MoReGe₃As (Cm) was studied in r²SCAN, where its B0 equals 158 GPa.
Within r²SCAN, Zr₆PtSb₂ (P6̄2m) is found to have a B0 of 125 GPa.
Within r²SCAN, Mg3B2N4 (Ccce) is found to have a B0 of 84 GPa.
MnGe₂ (I4/mcm) was studied in r²SCAN, where its B0 equals 89 GPa.
Within SevenNet-0 (machine-learned potential), Ag₃Te₂ (P4mm) is found to have a B0 of 43 GPa.
Within r²SCAN, HfTiZrNi4Si4 (Imm2) is found to have a B0 of 186 GPa.
PbPd₂O₄ (I4₁/a) was studied in r²SCAN, where its B0 equals 127 GPa.
Measurements on SrCO3 (Pnma) find a bulk modulus of 58 GPa (strontianite, isothermal, pressure derivative assumed 4, DAC compression). aragonite-type strontium carbonate was studied in B3LYP, Reuss's bound, as under hydrostatic pressure, where its B0 equals 56 GPa.
Within r²SCAN, LaAu₃Al₇ (R3̄c) is found to have a B0 of 107 GPa.
Within r2SCAN+U, Sr₂CuSb₂O₈ (C2/m) is found to have a B0 of 109 GPa.
Within r²SCAN, Ba2Pd5Au5 (Pmmm) is found to have a B0 of 105 GPa.
ordered W₀.₅Mo₀.₅SSe (P6̄m2) was studied in HSE06+D3(BJ), where its B0 equals 74 GPa.
Within r²SCAN, Mn₄Ga₁₁ (P1̄) is found to have a B0 of 73 GPa.
Within PET-MAD-S 1.6 (machine-learned potential), MgLi₂SiTe₄ (I4̄2m) is found to have a B0 of 28 GPa.
Sr3YIrO6 (R-3c) was studied in r²SCAN, where its B0 equals 119 GPa.
Within r²SCAN, Mn₂Ni₉In (P4/mmm) is found to have a B0 of 181 GPa.
AuIn₅Te₈ (C2) was studied in r2SCAN+rVV10, where its B0 equals 30 GPa.
Within r2SCAN+rVV10, Rb₁₂Th₆Se₁₉ (P1) is found to have a B0 of 30 GPa.
Within r²SCAN, YSc2Mg5 (I4/mmm) is found to have a B0 of 46 GPa.
Within r²SCAN, Co2VGa (Fm-3m) is found to have a B0 of 212 GPa.
Experimentally, Ni2B (I4/mcm) has a bulk modulus of 236.8 GPa (powder, high-pressure X-ray diffraction). dinickel boride (C2/m) was studied in SevenNet-0 (machine-learned potential), where its B0 equals 222 GPa.
Within r2SCAN+U, V(SeO3)2 (P21/c) is found to have a B0 of 32 GPa.
praseodymium orthoaluminate (R3̄c) was studied in AM05, where its B0 equals 196 GPa.
WFeB₂ (Amm2) was studied in r²SCAN, where its B0 equals 283 GPa.